Calculated properties

According to r2SCAN+rVV10 with HSE06 band edges, Zn on Cd's site in Cd7ZnTe8 [F-43m] (site 4a at 0 0 0, in the growth that favours it most) has an E_f(q = 0, EF = E_VBM) of -0.02 eV. At the r2SCAN + SOC level, CuAuAl2O4 [P-6m2] (remark: The undoped crystal's own electrons and holes change the coefficient by 10 μV/K or more up to 10¹⁸ per cm³ at 900 K, and the second set's often at heavier doping and lower temperature too. Those values hang on the gap, and on giving electrons and holes the same relaxation time. r2SCAN usually makes a gap too narrow. HSE06 gives these bands a gap of 2.11 eV) shows a S (undoped, 900 K) of 0 μV K⁻¹. At the DFT-r2SCAN level, Tb2Au2In [P4/mbm] shows a density of states at the Fermi level with spin-orbit coupling of 0.65 per eV per atom. According to DFT-r2SCAN, clinopyroxene CaMgGe2O6 has a cV(298 K) of 0.598 J/(g K). At the PET-OMat-S (machine-learned potential) level, Nb3B4 [Immm] shows a volume of 10.6 Å³/atom. In experiments on it, the volume is 10.97 Å³/atom (diffraction). According to DFT-r2SCAN, Cs2NaErF6 [Fm-3m] (temperature: 300 K) has a cutoff frequency for 50% of the phonon heat transport of 35 1/cm and a cutoff frequency for 90% of the phonon heat transport of 100 1/cm. At the DFT-r2SCAN level, Y2MgAl2 [P4/mbm] shows a small-sphere absorption in water over the 400–700 nm range of 23 μm²/μm³ and a small-sphere absorption in water over the 700–1350 nm range of 7.8 μm²/μm³. According to MS2, VCo3Al2 [P4/mmm] has a calculated energy gap of 0.00 eV. At the DFT-r2SCAN level, Re2P5 [P-1] shows a 44 component of the elastic stiffness tensor in Voigt notation of 115 GPa, a 55 component of the elastic stiffness tensor in Voigt notation of 143 GPa, a 66 component of the elastic stiffness tensor in Voigt notation of 135 GPa, a 14 component of the elastic stiffness tensor in Voigt notation of -0.9 GPa, a 15 component of the elastic stiffness tensor in Voigt notation of -2.9 GPa and a 16 component of the elastic stiffness tensor in Voigt notation of -9.2 GPa. At the DFT-r2SCAN level, HfTi4In [Cmmm] shows a Re εr at 633 nm wavelength of -0.46 and an imaginary relative permittivity (2nk) at 633 nm of 27. At the DFT-r2SCAN level, AgBiMo2O8 [I-4] shows a volume of 13.4 Å³/atom. According to r2SCAN+U, SrCoO3 [Cmc21] has a density of states at the Fermi energy of 0.099 per eV per atom. According to r2SCAN0, InAlPSb [Pmm2] (-2% biaxial strain in the (001) plane) has a calculated minimum direct band gap of 1.707 eV. At the DFT-r2SCAN level, Ca2BiF [P21/c] shows a ρ_calc of 4.87 g/cm3, a ΔE vs. competing phases of 14 meV atom⁻¹ and a cohesion energy of 4.08 eV per atom. According to DFT-r2SCAN, Ba2Pt4Sb3As [P-4m2] has a magnitude of CQ(As) of 82.7 MHz and an As NQR frequency ν_NQR (highest line) of 41.4 MHz. According to DFT-PBEsol, SrRuTeO6 [P312] (uniaxial strain ∥ [0001]: -0.8%) has a lowest optical phonon frequency at Γ (imaginary shown as negative) of 127.5 1/cm. According to DFT-PBEsol, hexagonal Gd2O3 (remark: without LO-TO splitting) has a highest Γ-point phonon frequency of 471 1/cm. As measured, Gd2O3 (Ia-3) has a highest zone-centre phonon of 569 cm⁻¹ (powder, Raman). At the DFT-PBEsol level, MgCdRh8Zn4Ge2 [I4/mmm] shows a volume of 13.7 Å³/atom. At the r2SCAN with HSE06 band edges level, O vacancy in Na8Si7O18 [R-3m] (site 18h at 0.08 0.92 0.09) (remark: The perfect crystal gains by a distortion that a defect or a carrier set off in another calculation, so it is probably unstable at 0 K, and these numbers are for the undistorted form) shows an emission bandwidth at 300 K for hole capture by a center of charge 0 of 0.90 eV. At the DFT-r2SCAN level, Rb3ScO3 [C2/m] shows a dNN(Sc–O) of 1.95 Å and a dNN(Rb–O) of 2.68 Å. According to DFT-r2SCAN, CaCu5-type SrCu5 [P6/mmm] (remark: without LO-TO splitting) has a highest Γ-point phonon frequency of 244 1/cm. At the r2SCAN+rVV10 level, IrBrCl6 [C2/c] shows a ⟨V_Bader⟩(Ir) of 13.5 Å^3, a ⟨V_Bader⟩(Br) of 29.6 Å^3 and a ⟨V_Bader⟩(Cl) of 26.8 Å^3. According to DFT-r2SCAN, VCr2Si6 [C222] has a T_MFA of 91 K, a Curie-Weiss temperature θCW of 91 K and an energy width of the spin-wave spectrum of 167 meV. According to r2SCAN+rVV10, amorphous Ge19Se47S22Te12 (remark: a learned potential made the glass; this method failed its lab check; its conductivities tend to be low) has a thermal conductivity (Allen-Feldman, 100 K) of 0.113 W m-1 K-1, a thermal conductivity (Allen-Feldman, 150 K) of 0.119 W m-1 K-1, a thermal conductivity (Allen-Feldman, 200 K) of 0.122 W m-1 K-1, a thermal conductivity (Allen-Feldman, 250 K) of 0.123 W m-1 K-1, a thermal conductivity (Allen-Feldman, 400 K) of 0.125 W m-1 K-1 and a thermal conductivity (Allen-Feldman, 500 K) of 0.125 W m-1 K-1. At the r2SCAN+rVV10 level, C6H14ClGdN10O7 [P-1] shows an energy above the hull (EAH) of 186 meV atom⁻¹, a cohesion energy of 4.57 eV per atom and a ρ_calc of 2.31 g/cm3. At the DFT-HSE06 level, LiBaLuSe3 [Cmcm] shows a calculated minimum vertical gap between the valence and conduction bands of 2.45 eV, a calculated band gap including spin-orbit coupling of 2.09 eV and a calculated lowest direct energy gap with spin–orbit effects of 2.40 eV. At the r2SCAN+rVV10 and HSE06 level, C10H8MnO6 [C2/c] shows a static dielectric constant of 4.2. According to DFT-r2SCAN, Pd3Te4 [Fd-3m] has a lattice constant a of 11.25 Å. At the r2SCAN+rVV10 level, GaSCl [Pmn21] shows an rms displacement u_rms of Ga along [100] at T = 298 K of 0.099 Å, a square root of the b-axis mean-square displacement of Ga at 298 K of 0.124 Å, a u_rms,∥c(Ga, 298 K) of 0.106 Å, an rms displacement u_rms of S along [100] at T = 298 K of 0.095 Å, a square root of the b-axis mean-square displacement of S at 298 K of 0.122 Å and a u_rms,∥c(S, 298 K) of 0.104 Å. According to DFT-r2SCAN, ScPt3In2 [Cmmm] has a ⟨V_Bader⟩(Sc) of 9.8 Å^3, a ⟨V_Bader⟩(Pt) of 21.8 Å^3 and a ⟨V_Bader⟩(In) of 15.3 Å^3. According to DFT (LDA), the (100) surface plane of Mg5S4Se [I4/mmm] (slab thickness = 7.4 Å) has an E_surf of 0.98 J m-2. According to DFT-r2SCAN, Ba6Sc2W3O18 [R-3m] (temperature: 300 K) has a frequency below which phonons contribute 50% of κL in 100 nm grains of 72 1/cm and a frequency below which phonons contribute 90% of κL in 100 nm grains of 310 1/cm.